Computed values

[r2SCAN+rVV10 with HSE06 band edges] MgZnSe2 (Pmc2_1), vacant Zn site: unpaired-electron count n_unp at a net charge of +2 = 0.00, unpaired-electron count n_unp at a net charge of -1 = 1, unpaired-electron count n_unp at a net charge of -2 = 0.00
[r2SCAN] SrCa4Sn15 (P4/mmm): volume per atom = 26.9 Å3/atom
[PBEsol] Os2B3 (P6_3/mmc): electronic density of states near the Fermi level (within about 0.2 eV) = 0.158 states/eV per atom
[r2SCAN] Zr2Pt9Sb (P4/mmm), 121Sb Mössbauer parameters: Sb isomer shift δ (vs. InSb) = 0.75 mm/s, quadrupolar coupling constant at the Sb nucleus = -2.48 mm/s, antimony electric field gradient (Vzz) = 5.66 ×10²¹ V/m², η of the EFG at Sb = 0.00
[HSE06] BaPt3Au2 (P6/mmm): theoretical band gap = 0.00 eV
[r2SCAN] Mn3Ni12Ag (P4/mmm): average volume of manganese atoms by Bader partitioning = 10.1 Å3, average volume of nickel atoms by Bader partitioning = 11.5 Å3, average volume of silver atoms by Bader partitioning = 14.3 Å3
[r2SCAN] MgPdO3 (R3c): highest polar LO phonon frequency = 654 cm-1
[r2SCAN+rVV10] Ca2GeTe3 (Immm): stiffness matrix element C11 = 80.2 GPa, stiffness matrix element C12 = 10.9 GPa, stiffness matrix element C13 = 40.9 GPa, stiffness matrix element C22 = 115 GPa, stiffness matrix element C23 = 11.6 GPa, stiffness matrix element C33 = 82.9 GPa
[r2SCAN+D3(BJ)] Mo2S3Se (Pmc2_1), neutral Cu in an interstitial position, 24-atom cell, μi = μi(pure element): E_f = 1.16 eV
[r2SCAN+rVV10] Cd[B(OH)4]2·2H2O (P2/c): 2p-projected electron count per O site in the occupied bands = 5.0, occupied O 2p band centre relative to the VBM = -2.96 eV
[r2SCAN+rVV10 with HSE06 band edges] P6_3mc BeO(10-10) on R3m InSe(0001): hole barrier from the film into the substrate = -2.87 eV, electron barrier from the substrate into the film = 5.60 eV
[r2SCAN+SOC] PtSnSe4 (P2/m) (remark: The undoped crystal's own electrons and holes change the coefficient by 10 μV/K or more up to 10¹⁸ per cm³ at 600 K and up to 10¹⁹ at 900 K, and the second set's often at heavier doping and lower temperature too. Those values hang on the gap, and on giving electrons and holes the same relaxation time. r2SCAN usually makes a gap too narrow. HSE06 gives these bands a gap of 0.86 eV): S (undoped, third-best conducting axis, 300 K) = -279 μV K⁻¹, S (undoped, third-best conducting axis, 600 K) = -55 μV K⁻¹, S (undoped, third-best conducting axis, 900 K) = 7 μV K⁻¹
[r2SCAN+rVV10 with HSE06 band edges] Cmce Bi2TeO6(010) on I4_1/a SrZnF4(001): hole barrier from the film into the substrate = 1.74 eV, electron barrier from the substrate into the film = -2.95 eV
[r2SCAN+rVV10 with HSE06 band edges] Fm-3m KCl(100) on Fm-3m LiF(100): hole barrier from the film into the substrate = 1.90 eV, electron barrier from the substrate into the film = -3.36 eV
[r2SCAN] CePtSi (I4_1md): silicon electric field gradient (Vzz) = 1.63 ×10²¹ V/m², η of the EFG at Si = 0.23
[r2SCAN] Zn(OH)2 (P212121): compression modulus = 46 GPa
[r2SCAN] Ag8TiS6 (Pmn2_1): volume per atom = 20.3 Å3/atom; vs observed: Ag8TiS6 (Pna21): volume 19.98 Å³/atom (diffraction)
[r2SCAN] YRu2Zn2C (P4/mmm): unit-cell parameter a = 4.071 Å, c-axis length = 5.413 Å, calculated density = 8.028 g cm⁻³, avg. NN distance rNN = 2.256 Å
[r2SCAN] ScPd3 (P6_3/mmc): volume per atom = 15.8 Å3/atom; vs observed: ScPd3 (Pm-3m): volume 15.50 Å³/atom (diffraction)
[r2SCAN] La2TaIr3 (R-3m): stiffness matrix element C11 = 240 GPa, stiffness matrix element C12 = 87.1 GPa, stiffness matrix element C13 = 125 GPa, stiffness matrix element C33 = 324 GPa, stiffness matrix element C44 = 41.5 GPa, stiffness matrix element C14 = 5.4 GPa
[r2SCAN+SOC] MgRh4Ge6 (I-42m), (001) surface, 9.0 Å film: electronic density of states near the Fermi level (within about 0.2 eV) = 0.417 states/eV per atom
[r2SCAN] Ti2Se3 (Cc): 3d-projected electron count per Ti site in the occupied bands = 2.8, centre of gravity of the occupied Ti 3d states with respect to the Fermi energy = -2.74 eV, 4p-projected electron count per Se site in the occupied bands = 4.6, centre of gravity of the occupied Se 4p states with respect to the Fermi energy = -3.90 eV
[r2SCAN] Cs4AgAuO (P21/m): 5p-projected electron count per Cs site in the occupied bands = 5.9, occupied Cs 5p band centre relative to the VBM = -8.65 eV, 4d-projected electron count per Ag site in the occupied bands = 10, occupied Ag 4d band centre relative to the VBM = -3.02 eV, 5d-projected electron count per Au site in the occupied bands = 10, occupied Au 5d band centre relative to the VBM = -2.51 eV
[HSE06] SrAg2InF8 (P-1): largest sphere-integrated Ag moment magnitude = 0.34 μB
[r2SCAN with HSE06 band edges] Bi3TaO7 (P-1), Ta-site Ti, Wyckoff position 1a (0, 0, 0): unpaired-electron count n_unp at a net charge of -1 = 0.00, unpaired-electron count n_unp at a net charge of -2 = 1
[r2SCAN] Ba2CrN3 (P-1): stiffness matrix element C44 = 44.9 GPa, stiffness matrix element C55 = 39.0 GPa, stiffness matrix element C66 = 21.1 GPa, stiffness matrix element C14 = 2.7 GPa, stiffness matrix element C15 = -2.5 GPa, stiffness matrix element C16 = -6.7 GPa
[r2SCAN] Hf2ZrPd2Cu2As4 (Pm): average volume of hafnium atoms by Bader partitioning = 14.2 Å3, average volume of zirconium atoms by Bader partitioning = 14.1 Å3, average volume of palladium atoms by Bader partitioning = 18.5 Å3, average volume of copper atoms by Bader partitioning = 13.1 Å3, average volume of arsenic atoms by Bader partitioning = 21.7 Å3
[r2SCAN with hybrid band edges] amorphous Nb0.7Ge0.3O2.35 on 4H-SiC (remark: a learned potential made the glass): hole barrier from the semiconductor into the insulator = 2.45 eV
[r2SCAN] Ag2ZrS3 (C2/m): zirconium electric field gradient (Vzz) = -4.78 ×10²¹ V/m², η of the EFG at Zr = 0.86, absolute value of the nuclear quadrupole coupling constant of zirconium = 20.3 MHz, highest zero-field quadrupole resonance frequency of the Zr nuclei = 5.50 MHz
[r2SCAN] MnNiPtZn (I-4m2): volume per atom = 13.2 Å3/atom
[r2SCAN] Zr4RhZn (I422): 4d-projected electron count per Zr site in the occupied bands = 3.1, centre of gravity of the occupied Zr 4d states with respect to the Fermi energy = -1.40 eV, 4d-projected electron count per Rh site in the occupied bands = 8.4, centre of gravity of the occupied Rh 4d states with respect to the Fermi energy = -3.05 eV, 3d-projected electron count per Zn site in the occupied bands = 9.9, centre of gravity of the occupied Zn 3d states with respect to the Fermi energy = -7.32 eV
[r2SCAN] Ni3Zn2Sb (P-3m1): volume per atom = 12.9 Å3/atom